Simulation summary

CdZn2Te3 (I-4m2) / r2SCAN (remark: doubtful: it includes the strain energy of another functional's geometry) / formation energy from the elements: -0.6 eV/atom
Fe2Se4Sr (I4/m) / r2SCAN / maximum local magnetic moment: 3.31 μ_B / spontaneous magnetization: 0.00 T / magnetic energy difference ΔE = E_other − EFM (lowest-energy other order): -501 meV per magnetic atom
CHf2Tl MAX phase / r2SCAN / D_calc: 13.41 g/cm3 / energy of cohesion: 6.33 eV/atom / N(EF): 0.23 per eV per atom [experiment: density = 13.65 g/cm³ (M2AX (211 MAX phase), theoretical density from lattice parameters)]
solid hydrogen peroxide (H2O2), compare: mixture / RPBE against the same mixture / RPBE reaction energy for formation from the competing phases: 298 meV/atom
BaCsSb (P63/mmc) / r2SCAN / minimum eigenvalue of the hole effective-mass tensor: 0.13 m_e / maximum eigenvalue of the hole effective-mass tensor: 0.36 m_e / m*_DOS,h: 0.23 m_e / energy separation between the highest and second-highest valence bands at the VBM k-point: 0.90 eV / smallest energy separation to the next band among states near the valence band maximum: 0.78 eV / splitting between the spin-up and spin-down valence band maxima: 0.00 eV
H7PSi7 (P1) / an optimally tuned hybrid (PBE-based) / excess of the minimum direct energy gap over Eg as predicted by the optimally tuned hybrid: 0.00 eV / tuned short-range Hartree–Fock exchange fraction: 27.2 % / mean-square spread of the Wannier orbital chosen for optimal tuning: 1.94 Å²
KCaP (Pnma) / an estimate of Eu²⁺'s light (r²SCAN+U ΔSCF and a learned potential's force constants) / estimated Eu²⁺ Stokes shift: 0.26 eV / estimated spectral width of the luminescence band of divalent europium at 300 K: 201 meV
titanium dioxide-II (Pbcn) / LDA / harmonic average of the effective mass of holes over crystal directions: 1.487 m_e [experiment: TiO2 (anatase, I41/amd): hole mass = 0.8 m_e]